Ge₂MgMn₂Sr (P4/nmm) by r2SCAN meta-GGA -> energy of formation -0.41 eV per atom
Ba2LaAsO6 (Fm-3m) by r2SCAN meta-GGA -> energy of formation -2.76 eV per atom
NiAs-type AsTi by GGA-PBE (remark: doubtful: it includes the strain energy of another functional's geometry) -> energy of formation -0.90 eV per atom
Ru₂Th (Fd3̄m) by r2SCAN+rVV10 -> energy of formation -0.30 eV per atom [measured: formation enthalpy -86.69 kJ/mol (high-temperature direct synthesis calorimetry)]
FeN (F4̄3m) by HSE06 hybrid DFT -> energy of formation -0.18 eV per atom
F₂H₂O₂Si (P2₁/c) by r2SCAN meta-GGA -> energy of formation -2.29 eV per atom
K2LiCoF6 (P-3m1) by r2SCAN+U -> energy of formation -2.76 eV per atom
AsPtSr₆ (R3̄) by r2SCAN meta-GGA -> energy of formation -0.64 eV per atom
FeMnO₆Sr₂ (Fm3̄m) by r2SCAN meta-GGA -> energy of formation -2.42 eV per atom
GaGe₂KSe₆ (P1) by r2SCAN+rVV10 -> energy of formation -0.66 eV per atom
Br₄ISi₂ (P1̄) by r2SCAN+D3 -> energy of formation -0.52 eV per atom
ordered AuI₀.₇₅Cl₀.₂₅ (Imm2) by rev-vdW-DF2 -> energy of formation -0.04 eV per atom
TiW₇ (Pm3̄) by GGA-PBEsol -> energy of formation 0.09 eV per atom
CdLi₄N₂ (R3m) by r2SCAN+rVV10 -> energy of formation -0.27 eV per atom
CuMg₂O₅Ta (Cm) by r2SCAN meta-GGA -> energy of formation -2.63 eV per atom
Cs6NaSbPo (P-6) by r2SCAN+rVV10 -> energy of formation -0.60 eV per atom
BNb₂Te₂ (P3̄m1) by optB88-vdW -> energy of formation -0.51 eV per atom
LiI₃·2H₂O (P1) by r2SCAN+rVV10 -> energy of formation -0.91 eV per atom
Au₂Ca₃Mg₂P₄ (P3̄m1) by r2SCAN+rVV10 -> energy of formation -1.06 eV per atom
Cs₂F₆Si (Fm3̄m) by r2SCAN meta-GGA -> energy of formation -3.43 eV per atom [measured: formation enthalpy -2801 kJ/mol (298 K)]
AlCu₂Pt (Fm3̄m) by PET-OMAD-S (machine-learned potential) -> energy of formation -0.37 eV per atom
Au₃BiI₆ (R3) by r2SCAN+rVV10 -> energy of formation -0.19 eV per atom
AsCa₃Cl₃ (I4₁32) by r2SCAN meta-GGA -> energy of formation -2.30 eV per atom
P₂SiW₃ (P6̄m2), non-spin-polarized by r2SCAN meta-GGA -> energy of formation -0.32 eV per atom